Computed values

| Compound | Symmetry | System | Functional | Remark | Result | observed |
|---|---|---|---|---|---|---|
| C6H12N2O8 | P-1 | - | HSE06+D3 | - | volume 8.8 Å³/atom | volume 8.99 Å³/atom (120 K, diffraction) |
| monoclinic AlGa2Fe6 | No. 12 | - | PBEsol+DMFT | - | largest lasting moment of a d shell in the paramagnet 1.738 μB; largest instantaneous moment of a d shell 2.315 μB; mass enhancement of the quasiparticles 4.241 | - |
| I4/mmm Sr2TiO4(110)/I-42d CuGaSe2(101) | - | - | r2SCAN+rVV10 with HSE06 band edges | - | valence offset (film less substrate) -2.73 eV; conduction offset (film less substrate) -0.562 eV | - |
| orthorhombic SnCa2Te3 | No. 71 | n-type conduction | r2SCAN + SOC | - | Seebeck coefficient at 300 K (doping 1e+18 per cm³) -509 μV/K; Seebeck coefficient at 300 K (doping 1e+19 per cm³) -313 μV/K; Seebeck coefficient at 300 K (doping 1e+20 per cm³) -134 μV/K; Seebeck coefficient at 300 K (doping 1e+21 per cm³) -23 μV/K | - |
| orthorhombic Co3Gd2Si5 | No. 72 | - | DFT-r2SCAN | - | calculated band gap 0.00 eV | - |
| tetragonal Ir2RhFe5 | No. 139 | - | DFT-r2SCAN | - | permittivity at 633 nm (ε1) 4.7; permittivity at 633 nm (ε2) 22 | - |
| ZrMoN | P4/nmm | - | MACE-MPA-0 (machine-learned potential) | without LO-TO splitting | top optical phonon 543 cm-1 | - |
| P4/nmm SrHBr(001) on a R3m InGaZnO4(11-20) substrate | - | - | r2SCAN+rVV10 | - | work of separation 0.295 J/m²; shortest distance across 2.53 Å; interface dipole 0.281 eV | - |
| MgZr6Bi | Amm2 | - | DFT-r2SCAN | - | electrons per atom (filled shells, Zr 4d) 3.2; band centre from the Fermi level (filled shells, Zr 4d) -1.43 eV; electrons per atom (filled shells, Bi 6s) 1.6; band centre from the Fermi level (filled shells, Bi 6s) -11.80 eV; electrons per atom (filled shells, Bi 6p) 3.7; band centre from the Fermi level (filled shells, Bi 6p) -3.67 eV | - |
| Bi2MgHfO6 | R3 | - | DFT-r2SCAN | - | electron mass (in the ab plane) 0.71 m_e; electron mass (along c) 0.56 m_e | - |
| Np2Rh3Pt3 | Pmmm | - | DFT-r2SCAN | - | electrons per atom (filled shells, Np 6d) 2.8; band centre from the Fermi level (filled shells, Np 6d) -3.48 eV; electrons per atom (filled shells, Np 5f) 3.9; band centre from the Fermi level (filled shells, Np 5f) -1.25 eV; electrons per atom (filled shells, Rh 4d) 8.2; band centre from the Fermi level (filled shells, Rh 4d) -2.38 eV | - |
| tetragonal AgPd2Ca3 | No. 123 | - | DFT-r2SCAN | - | permittivity at 633 nm (ε1) -12; permittivity at 633 nm (ε2) 6.6 | - |
| cubic GaRh2Mg | No. 225 | - | DFT-r2SCAN | - | volume 13.9 Å³/atom | - |
| orthorhombic Pt3Ta2Se8 | No. 55 | tantalum antisite on the platinum site, Wyckoff site 2a, x = 0, y = 0, z = 0 | r2SCAN with HSE06 band edges | - | zero phonon line (electron capture at charge +2) 0.61 eV; relaxation energy (electron capture at charge +2) 0.07 eV; emission peak if radiative (electron capture at charge +2) 0.54 eV; emission width at 300 K (electron capture at charge +2) 0.14 eV | - |
| tetragonal CdPb2SSe2 | No. 107 | neutral sulfur-site vacancy, 30 atoms per supercell, pure elements as reference | PET-OMat-S (machine-learned potential) | - | defect formation energy 1.92 eV | - |
| tetragonal ZnAu5Cu4 | No. 123 | - | DFT-r2SCAN | - | colour CIELAB (L*) 87; colour CIELAB (a*) 3; colour CIELAB (b*) 16; colour CIELAB (C*) 17 | - |
| olivine-type TbNaGeO4 | - | - | r2SCAN shifted to the HSE06 gap | - | refractive index at long wavelengths 1.72; electronic permittivity 2.97; refractive index at 589 nm 1.75; birefringence at long wavelengths 0.028; birefringence at 589 nm 0.029; Abbe number 50 | - |
| monoclinic Sn4Ag2Sc3 | No. 12 | - | DFT-r2SCAN | - | energy of formation -0.41 eV/atom | - |
| P-3m1 BaMg2P2(0001) on P-3m1 AgScSe2(10-10) | - | - | r2SCAN+rVV10 with HSE06 band edges | - | valence offset (film less substrate) -0.349 eV; conduction offset (film less substrate) 0.0567 eV | - |
| IrF3 | R-3c | (10-10) surface, ending in IrF3 over IrF3 | DFT-r2SCAN | - | empty surface states below conduction bottom 1.13 eV; tensile surface stress averaged over directions 0.6 N/m | - |
| monoclinic SnTiO4 | No. 8 | 300 K | DFT-r2SCAN | - | frequency below which heat is carried (50%) 76 cm-1; frequency below which heat is carried (90%) 197 cm-1 | - |
| tetragonal FeMnGe2 | No. 123 | - | DFT-PBEsol | - | bulk modulus 189 GPa | - |
| F-43m BeTe(110) on a F-43m InP(110) substrate | - | - | r2SCAN+rVV10 | - | work of separation 1.45 J/m²; shortest distance across 2.13 Å; interface dipole 0.0523 eV | - |
| tetragonal MnZn4Se5 | No. 82 | - | r2SCAN+rVV10 | - | distance to the next valence band of its spin 0.00 eV | - |
| Fm-3m CaO(100) on P212121 BaSiO3(001) | - | - | r2SCAN+rVV10 | - | work of separation 0.567 J/m²; shortest distance across 2.42 Å; interface dipole 0.544 eV | - |
| orthorhombic SrBa2O3 | No. 71 | 300 K | DFT-r2SCAN | - | lattice thermal conductivity within one 100 nm grain (a) 2.3 W/(m K); lattice thermal conductivity within one 100 nm grain (b) 1.9 W/(m K); lattice thermal conductivity within one 100 nm grain (c) 1.7 W/(m K) | - |
| orthorhombic ZrCuKSe3 | No. 63 | (011) surface, outermost layer Cu, subsurface 2 Se | DFT-r2SCAN | - | surface energy 0.37 J/m2 | - |
| monoclinic Hf2S3 | No. 9 | - | DFT-r2SCAN | - | shear modulus 56.0 GPa; Young's modulus 139 GPa; Poisson ratio 0.24; density 7.55 g/cm³; hydrostatic bulk modulus 89.4 GPa; universal anisotropy index 0.10 | - |
| rhombohedral IrLa2Te | No. 166 | - | DFT-PBEsol | - | density of states within about 0.2 eV of the Fermi level 0.606 states/eV per atom; mean Fermi velocity 4.479 10⁵ m/s; shear modulus (Hill average) 30.70 GPa; Young's modulus (Hill average) 80.46 GPa; elastic constant C11 111.4 GPa; elastic constant C12 45.48 GPa | - |
| monoclinic CaKPS4 | No. 11 | - | r2SCAN+rVV10 | - | electron density of states mass 0.94 m_e; effective density of conduction states at 300 K 2.3e+19 per cm³; distance to the next conduction band 0.20 eV; hole mass 1.4 m_e; hole density of states mass 3.3 m_e; effective density of valence states at 300 K 1.5e+20 per cm³ | - |
| cubic BaSiF6 (barium silicofluoride) | No. 225 | - | HSE06+BSE | - | binding energy of the lowest direct exciton 2.058 eV; refractive index at 589 nm with excitons 1.348 | - |
| orthorhombic TbNiSO7H3 | No. 62 | - | r2SCAN+U | - | bulk over shear modulus 1.93; longitudinal sound speed 5.50 km/s; transverse sound speed 3.04 km/s; mean sound speed 3.39 km/s; Debye temperature 468 K; minimum lattice thermal conductivity 1.4 W/(m K) | - |